| formula | space group | system | theory | remark | result | observed |
|---|---|---|---|---|---|---|
| Sc3Au2Zn4 intermetallic | C2/m | - | r2SCAN | - | average Sc Bader charge 1.59 e; average Au Bader charge -1.62 e; average Zn Bader charge -0.38 e | - |
| MgMnSn2O6 (magnesium manganese tin oxide) | R3 | - | r2SCAN | - | mass per unit volume 5.885 g/cm^3; mean nearest-neighbour (NN) spacing 2.049 Å; a 5.320 Å; c 14.25 Å; average distance from the Mn site to its 6 nearest neighbors 2.219 Å | - |
| quartz (SiO2) | P3221 | N–S defect pair (N_O–S_O) | PBE0 | the host may rearrange around N_O–S_O(+2) | charge-state transition level (2+/+) referenced to the VBM 1.56 eV | - |
| Cu2HfS3 (copper hafnium sulfide) | Cmc21 | spin polarisation off | r²SCAN+rVV10 | - | enthalpy of formation -1.03 eV atom⁻¹ | - |
| Sc2GaN (scandium gallium nitride) | P63/mmc | - | PBEsol | - | enthalpy of formation -1.31 eV atom⁻¹ | - |
| YbMnF6 | P-1 | - | r²SCAN+U | - | 300 K effective density of valence-band states NV 7.3e+19 cm⁻³; separation of the two highest valence bands in the VBM spin channel 0.50 eV; absolute energy difference between the majority- and minority-spin VBMs 1.39 eV | - |
| KBS2 | R-3c | holes | r²SCAN + SOC | - | (PF/τ)_max (300 K) 5.8 ×10¹⁰ W/(m K² s); (PF/τ)_max (600 K) 10 ×10¹⁰ W/(m K² s); (PF/τ)_max (900 K) 12 ×10¹⁰ W/(m K² s) | - |
| FePt2Ni6 intermetallic | C2/m | (100) surface plane, t_film = 7.7 Å | LDA | doubtful: it includes the strain energy of another functional's geometry | E_surf 3.22 J m-2 | - |
| Sm(IO3)3·2H2O | P-1 | - | r²SCAN+rVV10 | - | elastic stiffness constant C44 17.8 GPa; elastic stiffness constant C55 12.9 GPa; elastic stiffness constant C66 21.8 GPa; elastic stiffness constant C14 2.5 GPa; elastic stiffness constant C15 -4.2 GPa; elastic stiffness constant C16 5.0 GPa | - |
| Ca2La2Rh intermetallic | P4/mmm | - | r2SCAN | - | lightness (L*) 79; CIELAB a* 3; CIELAB b* 9; C* (CIELAB color) 10 | - |
| Nb3VW4 intermetallic | P4/mmm | - | r2SCAN | - | bulk resistivity times mean free path along the axis where the product is largest 9.20 ×10⁻¹⁶ Ω m² | - |
| CaLaPt8B2 | P6/mmm | - | r2SCAN | - | La NQCC (absolute value) 80.3 MHz; frequency of the uppermost La NQR line 17.2 MHz; (Vxx − Vyy)/Vzz at the B site 0.00 | - |
| γ-MgH2 | Pbcn | - | r2SCAN | - | compression modulus 52 GPa | bulk modulus 44 GPa (295 K) |
| Cd2B2O5 | P-1 | F substituting for O, 2i site at (0.26, 0.29, 0.52), under the growth conditions most favorable for the defect | r²SCAN with HSE06 band edges | - | E_f(q = +1, EF = E_VBM) -1.95 eV; E_f(q = -1, EF = E_VBM) 6.01 eV | - |
| BaAg2AuIn | Imm2 | - | r2SCAN | - | electronic density of states at the Fermi level N(EF) 0.36 per eV per atom | - |
| CaPtGe2 (calcium platinum germanide) | Immm | hole carriers | HSE06 + SOC | - | thermoelectric power (TEP) at 900 K with doping of 1e+18 per cubic centimetre -9 μV K⁻¹; thermoelectric power (TEP) at 900 K with doping of 1e+19 per cubic centimetre -9 μV K⁻¹; thermoelectric power (TEP) at 900 K with doping of 1e+20 per cubic centimetre -10 μV K⁻¹; thermoelectric power (TEP) at 900 K with doping of 1e+21 per cubic centimetre -13 μV K⁻¹ | - |